DFT results

r2SCAN gives WS₂ with Nb impurities at 10^20.3 cm⁻³, grown at 1100 °C under conditions corresponding to 0.76 on a scale from anion-poor (0) to anion-rich (1) a log10 hole carrier concentration (cm-3) of 20.30 and a dopant supersaturation of -0.390 eV.

PET-OMAD-S (machine-learned potential) predicts that Sr₃Ga₃SiGe₂H₃ in R3, no. 146 has a bulk elastic modulus of 50 GPa.

r2SCAN+rVV10 predicts that CoRh2Se4 in C2/m has a net spin moment of 0.00 μ_B/atom.

HSE06 hybrid DFT gives MgAl₂As₂ in R3̄m, no. 166 a calculated electronic band gap of 0.16 eV.

r2SCAN meta-GGA gives AlRuO₃ in Pm3̄m, no. 221 (remark: not the ground state; doubtful) a net spin moment of 1.00 μ_B/atom.

DFT (PBEsol) predicts that BaB₂C₅ in C2, no. 5 has a density of 3.46 g/cm³.

DFT (PBE) predicts that HfZr₂NbO₈ in Pmm2, no. 25 ([100] axis strained uniaxially by +3%) (remark: doubtful) has a DOS within ~0.4 eV of EF of 0.257 states/eV per atom.

derived from G0W0@r2SCAN (with r2SCAN's spin-orbit coupling added) predicts that Tl₂P₂S₆ in Immm, no. 71 has a calculated distance of the quasiparticle gap (G₀W₀ with SOC) from 0.95 eV of 2.06 eV.

DFT (PBEsol) predicts that ScCuS₂ in P3m1, no. 156 has an E_f of -1.35 eV per atom.

DFT (PBE) gives Sr₂Au in I4/mmm, no. 139 an E_f of -0.52 eV per atom.

r2SCAN+rVV10 predicts that LiCdAs in F4̄3m, no. 216 (same cell size and shape as LiZnAs) has a calculated Eg (direct) of 1.090 eV.

r2SCAN meta-GGA gives Sm3BiO7 in Cmcm (remark: 4f moments left out) a net spin moment of 0.00 μ_B/atom.

DFT (PBE) predicts that La2CoAl6 in Fm-3m has a density of 4.61 g/cm³, a decomposition energy (negative if stable) of 53 meV per atom, a cohesive energy of 4.24 eV per atom and an electronic density of states at the Fermi level N(EF) of 0.43 per eV per atom.

PBE+D3(BJ) gives GaBP₂ in P4̄m2, no. 115 an effective mass of electrons of 0.25 m_e.

When CuInTe2 (I-42d) is measured, the Young's modulus is 64 GPa (chalcopyrite, ultrasound). DFT (PBEsol) predicts that chalcopyrite CuInTe₂ has an arithmetic mean of the Voigt and Reuss shear moduli of 20.83 GPa, a Hill-averaged Young's modulus of 54.96 GPa, an elastic stiffness coefficient c11 of 68.12 GPa, an elastic stiffness coefficient c12 of 42.42 GPa, an elastic stiffness coefficient c13 of 41.74 GPa and an elastic stiffness coefficient c33 of 67.44 GPa.

r2SCAN meta-GGA gives Na2Rh3Se6 in C2/m a ratio of Se(p) PDOS to total DOS at EF of 68 %.

Boltzmann equation in PET-MAD, on a structure that the potential relaxed and DFT didn't predicts that NaI in P6₃/mmc, no. 194 (temperature: 250) has an average lattice thermal conductivity at 250 K from the Boltzmann transport equation with a machine-learned potential of 1.34 W/(m·K), a lattice thermal conductivity along the most conductive direction at 250 K from the Boltzmann transport equation with a machine-learned potential of 1.42 W/(m·K), a min. principal κL (250 K, BTE, MLIP) of 1.30 W/(m·K), a MLIP-based Boltzmann-transport lattice thermal conductivity anisotropy (highest/lowest direction) at 250 K of 1.10, an average isotopically pure lattice thermal conductivity at 250 K (BTE, machine-learning potential) of 1.34 W/(m·K) and a mean relative phonon linewidth at 250 K (BTE, machine-learning potential) of 6.8 %.

r2SCAN+rVV10 predicts that LiV₂F₆ in P3̄1c, no. 163 has a net spin moment of 0.56 μ_B/atom.

DFT (PBE) predicts that DyRh₂Si in Cmcm, no. 63 has a mean atomic volume of 17.8 Å3/atom.

r2SCAN+U gives Mn₂O₃ in C2/c, no. 15 a transport spin polarization for the optimal current direction of 0.0 %, a maximum altermagnetic splitting ΔE_max of 0.00 eV, a mean altermagnetic band splitting of 0.000 eV and an altermagnetic (AM) stabilisation energy ΔE = min(E_non-AM) − min(EAM) of -37.5 meV per magnetic atom.

r2SCAN meta-GGA gives CaNi5 in P6/mmm a maximum local moment m_max of 0.62 μB, a magnetization of 0.37 T, an abs((N_↑ − N_↓)/(N_↑ + N_↓)) at EF of 69 % and an E(lowest non-FM order) − E(FM) of 30 meV per magnetic atom.

PBE+D3(BJ) gives a two-dimensional structure of MoSeTe in P6₃mc, no. 186 (4-layer slab) a cleavage energy of 0.70 J/m2.

DFT (PBEsol) gives ZrVN₂ in R3̄m, no. 166 a bulk elastic modulus of 289 GPa.

r2SCAN meta-GGA gives LiPdSn4 in I4/mcm a density of 7.40 g/cm³, a cohesive energy of 3.36 eV per atom and an electronic density of states at the Fermi level N(EF) of 0.35 per eV per atom.

an independent-particle absorption spectrum (r2SCAN+rVV10, shifted to HSE06's gap) gives Cd₂CSe₂Br₄ in P2/m, no. 10 an optical anisotropy Δn (589 nm) of 0.728, a 589 nm refractive index of 2.19 and a calculated optical absorption edge minus bandgap of 1.02 eV.

r2SCAN meta-GGA predicts that LuAlTeO6 in P312 has a density of 6.82 g/cm³, a decomposition energy (negative if stable) of -7 meV per atom and a cohesive energy of 5.60 eV per atom.

r2SCAN meta-GGA predicts that Ca₂SiB₂O₇ in P2₁, no. 4 has a net spin moment of 0.00 μ_B/atom.

r2SCAN meta-GGA predicts that NaAg₂Sb in Cmcm, no. 63 has a density of 6.34 g/cm³, a cohesive energy of 2.55 eV per atom and an electronic density of states at the Fermi level N(EF) of 0.322 per eV per atom.

Measurements on CuBr (F-43m) find a formation enthalpy of -25 kcal/mol (298 K). r2SCAN+D4 predicts that CuBr in P4̄3m, no. 215 has an E_f of -0.17 eV per atom.

When ZnS (F-43m) is measured, the volume is 19.78 Å³/atom (diffraction). DFT (PBE) gives zinc blende ZnS a mean atomic volume of 20.1 Å3/atom.

In experiments on GaP (F-43m), the band gap is 2.3 eV (zinc-blende, indirect). WC predicts that zinc blende GaP has a calculated electronic band gap of 1.51 eV.

r2SCAN meta-GGA gives RbHSe in P6₃mc, no. 186 a net spin moment of 0.00 μ_B/atom.